zinc-blende GaAs (F-43m), -3% biaxial strain in the (001) plane; GW (G0W0 from PBE); calculated minimum direct band gap: 1.490 eV [experimental value: unstrained GaAs (F-43m): band gap 1.4 eV (300 K)]
rhombohedral LaAlO3 (R-3c), at 12 GPa; HSE06@PBE; calculated minimum direct band gap: 5.552 eV [experimental value: LaAlO3 (perovskite, R-3c) at ambient pressure: band gap 5.6 eV]
CuPt-ordered In0.5Al0.5P (11-20), 8.1-Å-thick slab; HSE06@PBE; calculated minimum direct band gap: 2.420 eV [experimental value: In0.5Al0.5P (alloy, F-43m): smallest direct gap 2.61 eV (film, 6e+17 carriers per cm³, p-type cladding layer in laser structure, photoreflectance)]
ordered Ga0.75Al0.25P0.75As0.25 (No. 8), under biaxial strain of -1.5% in the (010) plane; GLLB-SC; calculated minimum direct band gap: 2.417 eV
wurtzite ZnTe (P63mc), at 6 GPa; HSE06@PBE; calculated minimum direct band gap: 2.534 eV [experimental value: ZnTe (P63mc): band gap 2.3 eV (nanostructure, micro-photoluminescence of single nanowires at room temperature)]
cubic FeVSb, lattice parameters set to NbFeSb values; PBEsol; calculated minimum direct band gap: 0.834 eV
elpasolite (AlNaK2F6); PBEsol; calculated minimum direct band gap: 7.023 eV
cubic Rb2S, under biaxial strain of +1.2% in the (110) plane; GW (G0W0 from PBE); calculated minimum direct band gap: 3.952 eV
ordered In0.6Ga0.4P0.4As0.6 (11-20) (No. 160), 8.2-Å-thick slab; HSE06; calculated minimum direct band gap: 1.833 eV
rock-salt BaSe; r2SCAN; calculated minimum direct band gap: 2.592 eV [experimental value: smallest direct gap 3.66 eV (NaCl structure, 2 K, at X)]
rock-salt LiCl (Fm-3m), +3% biaxial strain in the (110) plane; GW (G0W0 from PBE); calculated minimum direct band gap: 8.579 eV [experimental value: unstrained LiCl (NaCl structure, Fm-3m): band gap 9.5 eV (approximate value)]
antifluorite Rb2Se (Fm-3m), -0.75% biaxial strain in the (001) plane; r2SCAN; calculated minimum direct band gap: 2.527 eV